Simulation summary

Crystal, Symmetry, Case, Theory, Remark, Result, observed
RhTiRuSe4 (rhodium titanium ruthenium selenide), "Cm, #8", -, r²SCAN, -, Ru-site Vzz 4.96 ×10²¹ V/m²; electric field gradient asymmetry η at the ruthenium nucleus 0.41; magnitude of CQ(Ru) 55.2 MHz; highest Ru NQR frequency 16.1 MHz, -
DyRh3C (dysprosium rhodium carbide), "Pm-3m, #221", -, HSE, -, "S (undoped, 300 K) -6 μV/K; S (undoped, 600 K) -11 μV/K; S (undoped, 900 K) -6 μV/K", -
BS2, P21/c, "As on S's site, site 4e at 0.39 0.74 0.78", r2SCAN+rVV10 with HSE06 band edges, -, unpaired-spin count for q = +1 0.00; unpaired-spin count for q = 0 1; unpaired-spin count for q = -1 0.00, -
Ni-Ir compound NiIr, "P4/nmm, #129", -, r²SCAN, -, DOS(EF) (with SOC) 1.17 per eV per atom; cohesive energy Ec including the spin-orbit interaction 5.43 eV/atom, -
NiB4 (nickel boride), "Cm, #8", -, r²SCAN, -, Ni 3d projected DOS at the Fermi level (states/eV per Ni atom) 0.50; B 2p projected DOS at the Fermi level (states/eV per B atom) 0.094, -
NbBO4, I41/amd, -, "Meep, on r2SCAN with the gap of HSE06", -, metalens zone efficiency at 365 nm 82 %, -
Tl2PbThS4 (thallium lead thorium sulfide), "P2/m, #10", -, HSE, -, calculated electronic band gap 1.80 eV, -
Ba-Ir-Zn compound BaIrZn2, "Cmcm, #63", (010) surface plane, the study of adsorption in HSE06+D4 (starting from r2SCAN's structures), -, energy change on oxygen adsorption using the HSE06 hybrid functional with Grimme's D4 dispersion -0.91 eV; energy change on carbon adsorption using the HSE06 hybrid functional with Grimme's D4 dispersion 3.19 eV; E_ads(C) − E_ads(O) (HSE06+D4) 4.10 eV, -
C16H15N, P21, -, r2SCAN+rVV10 shifted to the HSE06 gap, -, long-wavelength refractive index 1.86; high-frequency dielectric constant ε∞ 3.46; index of refraction at 589 nm 1.95; birefringence in the long-wavelength limit 0.517; birefringence value (Δn) at λ = 589 nm 0.654; Abbe value 11, -
KPt4Ge4 (potassium platinum germanide), "I422, #97", -, r²SCAN, -, average volume per atom 19.8 A^3/atom, -
Al40O60 glass (at.%), -, phosphorus dopant on an aluminum site, HSE, this method missed its lab check; a learned potential made the glass; often inside a band, "σ of the vertical level E − EV over sites, q = 0 → +1 0.60 eV", -
magnesium telluride, "R-3m, #166", -, CAM-B3LYP, -, calculated direct band gap 5.561 eV, MgTe (F-43m): band gap = 3.5 eV (quoted in the Experimental column of Table 1)